Ba5SnS6 (space group C2/m) | DFT-HSE06 | calculated least direct gap: 2.79 eV | calculated band gap with spin-orbit coupling: 2.56 eV | calculated least direct gap with spin-orbit coupling: 2.79 eV
Rb₂Cu₂ZrTe₄ (space group C222) | DFT-HSE06 | calculated least direct gap: 2.08 eV | calculated band gap with spin-orbit coupling: 1.81 eV | calculated least direct gap with spin-orbit coupling: 2.05 eV
PtO2 (space group Pa-3) | DFT-HSE06 | calculated least direct gap: 1.59 eV | calculated band gap with spin-orbit coupling: 1.05 eV | calculated least direct gap with spin-orbit coupling: 1.58 eV; vs experiment: PtO2 (P-3m1): band gap 1.3 eV (film, optical)
BaMn2O4 (space group P21/m) | DFT-HSE06 | calculated least direct gap: 3.06 eV